Simulation summary

## Zn2Sc2S5 (R-3m)
r²SCAN+rVV10 results
V/N: 21 Å^3/atom

## NiPt(NH3)4(C2O4)2·4H2O (No. 23)
r²SCAN+U+rVV10 results
m_h* along b: 2.6 m₀
effective hole mass parallel to a: 27 m₀

## MoMnCo21B6 (molybdenum manganese cobalt boride) (No. 216)
r²SCAN results
Mo-4d N(E_F) per eV per Mo atom: 0.43
Mn-3d N(E_F) per eV per Mn atom: 0.33
Co-3d N(E_F) per eV per Co atom: 0.80
B-2p N(E_F) per eV per B atom: 0.14

## RuICl2 (No. 63)
r²SCAN+rVV10 results
J_s: 0.029 T
spin polarization P at the Fermi energy: -39 %

## FeNiAs (iron nickel arsenide) (No. 189)
PBEsol+DMFT results
remark: not the ground state
maximum PM-phase persistent d-shell moment: 1.769 μB
largest equal-time local magnetic moment of any d shell: 2.331 μB
effective mass enhancement: 3.919

## 1T-tin diselenide (No. 164), hydrogen interstitial
r²SCAN+rVV10 with HSE06 band edges results
E(+/0) - E_VBM: 1.28 eV
donor ionization energy (+/0): 0.02 eV

## Ba2CaF6 (Immm)
r²SCAN results
average Bader volume per Ba atom: 23.7 Å^3
average Bader volume per Ca atom: 12.2 Å^3
average Bader volume per F atom: 15.9 Å^3

## Hf3TiRh2 (P4mm), -0.75% biaxial strain in the (001) plane
GGA-PBEsol results
mean density of states in a window of roughly ±0.2 eV centred on E_F: 0.675 states/eV per atom
strain energy E_s: 1.365 meV atom⁻¹
average in-plane stress (σ_xx + σ_yy)/2 (tensile > 0): -1.614 GPa

## CuZn2AlTe4 (copper zinc aluminum telluride) (No. 121)
r²SCAN+rVV10 and r²SCAN results
α_e: 0.196
electron polaron binding energy E_p: 5.4 meV
polaronic electron mass: 0.13 m₀
hole polaron coupling constant (Froehlich alpha): 0.372
polaron binding energy for holes: 10 meV
mean energy of the longitudinal polar phonons: 28 meV

## PdHfF6 (R-3), (10-11) surface, ending in half a plane of Pd over F, from the bulk band edges
r²SCAN results
E_vac − E_CBM: 5.8 eV

## La2AsS (No. 123)
GGA-PBEsol results
stiffness matrix element C13: 22.25 GPa
stiffness matrix element C33: 198.0 GPa
stiffness matrix element C44: 28.13 GPa
ν_H: 0.264
v_L (polycrystal): 4.824 km s⁻¹
S-wave velocity of the polycrystalline material: 2.733 km s⁻¹

## Mg4CdHgS6 (magnesium cadmium mercury sulfide) (No. 1), with the lattice vectors of Mg4CdHgSe6
r²SCAN results
electron effective mass m*: 0.25 m₀

## intermetallic Ti4NbMn (No. 12)
r²SCAN results
EFG tensor eigenvalue V_zz for Nb: 4.07 ×10²¹ V/m²
Nb-site field-gradient asymmetry parameter: 0.77
magnitude of C_Q(Nb): 31.5 MHz
highest pure quadrupole resonance frequency of niobium: 4.98 MHz
EFG tensor eigenvalue V_zz for Mn: 2.85 ×10²¹ V/m²
Mn-site field-gradient asymmetry parameter: 0.01

## La2MnZrO6 (lanthanum manganese zirconium oxide) (No. 14)
r²SCAN+U results
r2SCAN+U BTE phonon MFP at 50% thermal conductivity accumulation at 300 K: 33.9 nm
four-phonon contribution to the total scattering rate of heat-carrying phonons at 300 K (BTE, r2SCAN+U): 9.0 %

## K2Ru(OH)6 (No. 2)
r²SCAN results
density of states effective mass for electrons: 8.5 m₀
electron effective density of states (Nc) at 300 K: 6.2e+20 cm⁻³
E(next same-spin CB) − E(lowest CB): 0.17 eV
effective mass of a hole (m*_h): 10 m₀
DOS effective mass m*_DOS (holes): 12 m₀
N_v at 300 K: 1e+21 cm⁻³

## 4H-SiC (P63mc), B on Si's site next to F on C's site
HSE06 results
total magnetic moment in charge state +2: 0 μB
total magnetic moment in charge state 0: 0 μB

## MnV4O12 (manganese vanadium oxide) (No. 5)
r²SCAN+U results
gravimetric heat capacity at constant volume (298 K): 0.668 kJ/(kg K)

## intermetallic YRuIr (No. 74), ε_biax = +1.5% in the (001) plane
PET-OMAD-S (machine-learned potential) results
remark: without LO-TO splitting
highest Γ-point phonon frequency: 236 cm⁻¹

## europium (No. 229)
optB86b-vdW results
longitudinal wave velocity v_l: 2.13 km s⁻¹
speed of sound (shear): 1.22 km s⁻¹
θ_D: 111 K
lab value: Eu (bcc, Im-3m): Debye temperature 127 K (0 K)

## Sc3Se2S2 (No. 12)
r²SCAN results
maximum ρλ over the transport axes: 30.7 ×10⁻¹⁶ Ω m²

## TiVO4 (titanium vanadium oxide) (No. 12)
r²SCAN results
computed smallest direct gap: 0.59 eV

## Mo4AlGeC2 (P-6m2), +2.4% biaxial strain in the (10-10) plane, other dimensions held
GGA-PBEsol results
mean density of states in a window of roughly ±0.2 eV centred on E_F: 0.608 states/eV per atom
strain energy E_s: 22.54 meV atom⁻¹
average in-plane stress (σ_xx + σ_yy)/2 (tensile > 0): 10.69 GPa

## KLiHgGe (potassium lithium mercury germanide) (No. 11)
r²SCAN results
crystallographic density D_x: 4.28 g cm⁻³
energy relative to the most stable decomposition products: 135 meV atom⁻¹
E_coh per atom: 1.90 eV atom⁻¹

## intermetallic TiRhPtZn (No. 119)
r²SCAN results
per-atom electron population of the occupied Ti(3d) states: 2.8
DOS-weighted average of E − E_F over occupied Ti 3d states: -2.73 eV
per-atom electron population of the occupied Rh(4d) states: 8.5
DOS-weighted average of E − E_F over occupied Rh 4d states: -2.83 eV
per-atom electron population of the occupied Pt(5d) states: 9.0
DOS-weighted average of E − E_F over occupied Pt 5d states: -4.12 eV

## chalcopyrite zinc tin arsenide, ε_biax = -0.75% in the (001) plane
GGA-PBEsol results
computed band gap E_g: 0.0 eV
lab value: unstrained ZnSnAs2 (I-42d): band gap 0.7 eV (polycrystal, thermal gap from Arrhenius slope of high-temperature conductivity)

## Li4MnCr3(PO4)4 (No. 6)
r²SCAN+U results
mean combined spin moment of each Mn atom and the polarization it induces: 5 μB

## intermetallic Y2MnCo2 (No. 71)
TM results
magnetization M: 0.7 μ_B/atom

## Mg2Ir5AlB2 (magnesium iridium aluminum boride) (No. 127)
r²SCAN+SOC results
remark: The undoped crystal's own electrons and holes change the coefficient by 10 μV/K or more up to 10²¹ per cm³ at 300 K, up to 10²¹ at 600 K and up to 10²¹ at 900 K, and the second set's often at heavier doping and lower temperature too. Those values hang on the overlap, and on giving electrons and holes the same relaxation time. r2SCAN can close a real gap
a-axis electrical conductivity per relaxation time σ/τ of the undoped material at 300 K: 190 ×10¹⁸ per Ω m s
a-axis electrical conductivity per relaxation time σ/τ of the undoped material at 600 K: 190 ×10¹⁸ per Ω m s
a-axis electrical conductivity per relaxation time σ/τ of the undoped material at 900 K: 190 ×10¹⁸ per Ω m s
c-axis electrical conductivity per relaxation time σ/τ of the undoped material at 300 K: 610 ×10¹⁸ per Ω m s
c-axis electrical conductivity per relaxation time σ/τ of the undoped material at 600 K: 610 ×10¹⁸ per Ω m s
c-axis electrical conductivity per relaxation time σ/τ of the undoped material at 900 K: 600 ×10¹⁸ per Ω m s

## LiPd(0001) (P-6m2) on Sb2TeSe2(0001) (R3m)
r²SCAN+rVV10 results
minimum distance across the interface d_min: 2.69 Å

## HfSnPtSe6 (hafnium tin platinum selenide) (No. 8)
HSE06+D3(BJ) results
electron effective mass m*: 0.65 m₀

## Ca3Ni7C2 (calcium nickel carbide) (No. 166)
r²SCAN results
interband contribution to ε_2 at 0.5 eV: 83
interband contribution to ε_2 at 0.75 eV: 36
interband contribution to ε_2 at 1 eV: 30
interband contribution to ε_2 at 1.25 eV: 28
interband contribution to ε_2 at 1.5 eV: 25
interband contribution to ε_2 at 2 eV: 15

## Dy(SeO3)Cl (No. 62)
r²SCAN results
gravimetric heat capacity at constant volume (298 K): 0.371 kJ/(kg K)